Computed values

When holes in spinel ZnAl₂Se₄ is calculated with HSE06 + SOC, the Seebeck coefficient (1e+18 cm⁻³ doping, 900 K) is 761 uV/K, the Seebeck coefficient (1e+19 cm⁻³ doping, 900 K) is 563 uV/K, the Seebeck coefficient (1e+20 cm⁻³ doping, 900 K) is 364 uV/K and the Seebeck coefficient (1e+21 cm⁻³ doping, 900 K) is 165 uV/K.
When Tl₂ThF₆ (space group #189) is calculated with HSE06, the computed energy band gap is 4.77 eV.
We ran r2SCAN with HSE06 band edges on a NbOs gate on Al₂O₃ (remark: a learned potential made the glass; doubtful) and found that its Schottky barrier to the valence band is 4.049 eV.
When Rh₈Li₃ZnGe₄ (space group #139) is calculated with MACE-MPA-0 (machine-learned potential), the cell volume per atom is 13.4 Å^3/atom.
When RbMgAuSe₂ (space group #67) is calculated with rSCAN (remark: doubtful: it includes the strain energy of another functional's geometry), the formation energy per atom is -1.09 eV per atom.
When Sr2Ca2Mn3TiO12 (space group Pm) is calculated with r2SCAN+U, the effective mass of holes in the a direction is 1.4 m_e, the effective hole mass parallel to b is 2.7 m_e and the hole effective mass along c is 5.8 m_e.
When a F interstitial defect (Fᵢ) in amorphous In₄₀O₆₀ (site-averaged, E_F − E_VBM = 0, F₂ molecules as the reservoir) is calculated with HSE06 (remark: this method failed its lab check; a learned potential made the glass), the E_form for charge state 0 is -0.81 eV and the E_form for charge state -1 is 0.23 eV.
When BiRhGeO₆(101̄0) (space group #163) (outermost layer a half-occupied layer of Bi₂O₄, subsurface RhGe) is calculated with r2SCAN, the local magnetic moment of the topmost Rh atoms is 0.21 μB.
We ran OFR2 on MoB (space group #141) ((100) in-plane biaxial strain of +0.8%) and found that its cell volume per atom is 10.4 Å^3/atom. In the lab, unstrained MoB (I41/amd) shows a volume of 10.23 Å³/atom (diffraction).
We ran r2SCAN+rVV10 on a neutral N vacancy in antiperovskite La3AlN (space group Pm-3m) (N-rich) and found that its ΔE_f is 4.18 eV.
We ran SevenNet-l3i5 (machine-learned potential) on PbMg₅Se₆ (space group #12) and found that its lowest optical phonon frequency at Γ (imaginary shown as negative) is 55.49 1/cm.
We ran HSE06 on C₁₈H₁₈N₂S₂ (space group #9) and found that its computed energy band gap is 3.74 eV.